Simulation summary

[PET-OMAD-S (machine-learned potential)] MgYNO (P4/mmm): volume per atom = 12 A^3/atom
[r2SCAN+rVV10] (H3O)Ga(H5O2)F5·2H2O (Pc): volume per atom = 8 A^3/atom
[r²SCAN] Pr3Si2S8Br (C2/c, monoclinic): volume per atom = 24 A^3/atom; vs measured: volume 23.20 Å³/atom (diffraction)
[r²SCAN] TeO3 (tellurium trioxide) (P6322, hexagonal): volume per atom = 11 A^3/atom; vs measured: TeO3 (R-3c): volume 11.27 Å³/atom (diffraction)